HSE03 gives HfZr$_2$SnO$_8$ [P$\bar{4}$m2] a theoretical electronic band gap of 3.54 eV.

r2SCAN+U gives Pb2MnWO6 [#160] a maximum on-site magnetic moment of 4.12 Bohr magnetons, a μ_0M_s of 0.00 T and an energy change from FM to the most stable non-FM ordering of -7 meV per magnetic atom.

r2SCAN+rVV10 predicts that Ti$_4$TaTc$_4$ [I4mm] has a formation energy ΔE$_{cp}$ relative to the most competing phases of 23 meV atom⁻¹ and a N(E$_F$) of 0.90 per eV per atom.

MEAM (force field) predicts that alpha-Ti [P6$_3$/mmc] (-2.4% biaxial strain in the (0001) plane) has a lowest Γ-point phonon frequency excluding acoustic modes (imaginary reported as negative) of 163.4 cm-1.

VASP (PBEsol with hybrid band edges) predicts that ZnSe–ZnS mixed crystal with 10% ZnS and N impurities at a density of 10^16 cm⁻³ (growth conditions: 1000 °C, anion share 0.4) has a log₁₀ of the hole density in cm⁻³ of 15.96, a log10(compensating charge concentration [cm^-3]) of 14.87 and a dopant supersaturation of -0.270 eV.

r2SCAN+U gives NiAuF$_5$ [P4/mmm] a maximum on-site magnetic moment of 1.69 Bohr magnetons, a μ_0M_s of 0.00 T and an energy change from FM to the most stable non-FM ordering of -23 meV per magnetic atom.

Slack's formula on r2SCAN's elastic constants gives La$_2$O$_2$Te [I4/mmm] a κ$_L$ (Slack, 300 K) of 6.1 W/mK.

PBE gives AgCuO$_2$ [C2/m] a theoretical density of 6.27 g cm⁻³, a formation energy ΔE$_{cp}$ relative to the most competing phases of 17 meV atom⁻¹, an E$_{coh}$ per atom of 3.42 eV/atom and a N(E$_F$) of 0.26 per eV per atom.

HSE06 predicts that Na$_2$TlAlTe$_4$ [I$\bar{4}$2m] has a theoretical electronic band gap of 0.91 eV.

r²SCAN gives BaLa$_2$ThO$_6$ [P$\bar{3}$m1] (gap: HSE06, wavelength: 589, thickness: 500) a theoretical Kane energy E$_P$ of the lowest direct interband transition of 0.10 eV.

Experiment gives unstrained SrGaSiH (P3m1) a = 4.188, c = 5.003 Å (diffraction). PBEsol predicts that SrGaSiH [P3m1] (+3.6% biaxial strain in the (0001) plane) has a unit cell dimension a of 4.299 Å, a c-axis lattice parameter of 4.696 Å, a theoretical density of 4.119 g cm⁻³ and a strain along the (0001) plane normal of -2.972 %.

LDA predicts that V$_2$W$_3$C$_2$N$_3$ [Pm] (-1.5% biaxial strain in the (001) plane) has a theoretical electronic band gap of 0.00 eV.

Measurements on CsI (CsCl structure, Pm-3m) find a longitudinal speed of sound of 2.212 km/s (polycrystal, derived from elastic constants and density, VRH average) and a transverse speed of sound of 1.267 km/s (polycrystal, derived from elastic constants and density, VRH average). Measurements on CsI (CsCl type, Pm-3m) find a Poisson's ratio of 0.26. Measurements on CsI (Pm-3m) find a Debye temperature of 124 K (single crystal, calorimetric, specific heat at 1.7-20 K). PET-OMAD-S (machine-learned potential) gives B1 CsI a Voigt-Reuss-Hill Poisson ratio ν$_{VRH}$ of 0.320, a polycrystalline longitudinal elastic wave velocity v$_l$ of 1.914 km/s, a polycrystalline shear wave velocity of 0.985 km/s and a Debye characteristic temperature from elastic data of 86.06 K.

When unstrained InP (F-43m) is measured, the hole mass is 0.6 m_e (298 K, density-of-states), the shear modulus is 33 GPa and the Young's modulus is 89 GPa. PBEsol gives InP (+1.2% uniaxial strain along [110]) a directionally averaged hole effective mass (harmonic mean) of 0.106 m0, a Voigt–Reuss–Hill shear modulus of 32.26 GPa, a Hill-averaged Young's modulus of 83.12 GPa, a strain energy of 0.912 meV atom⁻¹ and an applied uniaxial stress (σ > 0 for tension) of 0.986 GPa.

HSE06 predicts that SrHg$_2$F$_6$ [P$\bar{6}$2m] has a theoretical electronic band gap of 3.63 eV.

PBEsol predicts that the (111) facet of L12 TiZn$_3$ (4.5 Å film) (remark: doubtful) has a DOS within ~0.2 eV of E$_F$ of 0.657 states/eV per atom.

PBEsol gives ReSi [P2$_1$3] a lowest principal resistivity ρ$_{min}$ at room temperature (phonon scattering only) of 61.33 μΩ·cm, a ρ$_{max}$/ρ$_{min}$ over crystal directions of 1.00, a resistivity due to phonon scattering at 77 K, calculated with Ziman's formula of 10.08 μΩ·cm, a temperature coefficient of resistivity (TCR) due to electron-phonon scattering at room temperature of 0.37 % per K, an electron momentum relaxation time at room temperature (Drude model) of 6.2 fs and a PBEsol plasma energy of 3.60 eV.

r2SCAN+U gives MgWMoO$_4$ [Ima2] an average volume per atom of 12.0 Å^3/atom.

PBEsol gives Li$_2$PtIn [F$\bar{4}$3m] a lowest principal resistivity ρ$_{min}$ at room temperature (phonon scattering only) of 8.85 μΩ·cm, a ρ$_{max}$/ρ$_{min}$ over crystal directions of 1.00 and an electrical resistivity of a square nanowire 8 nm wide at room temperature of 22.0 μΩ·cm.

RPBE gives $\mathrm{V_{Ge}}^{0}$ (site 4 of 7) in ordered Ge$_{0.875}$Si$_{0.125}$ [P3m1] (32-atom cell, Si-rich) a defect formation enthalpy ΔH$_f$ of 2.17 eV.

r2SCAN+rVV10 gives Bi$_2$O$_3$ [C2/c] a net magnetic moment μ of 0.00 Bohr magnetons per atom.

PBE gives ZrNiAl-type LaPtSn a theoretical density of 10.35 g cm⁻³, a formation energy ΔE$_{cp}$ relative to the most competing phases of -124 meV atom⁻¹, an E$_{coh}$ per atom of 5.38 eV/atom and a N(E$_F$) of 0.32 per eV per atom.

PET-OMat-S (machine-learned potential) predicts that the (11$\bar{2}$0) facet of In$_3$PAs$_2$ [P3m1] (8.5 Å film) has a γ$_{surf}$ of 0.47 J/m^2.

HSE06 gives Hg$_2$UO$_4$ [R$\bar{3}$m] a theoretical direct gap E$_g$^dir of 2.99 eV.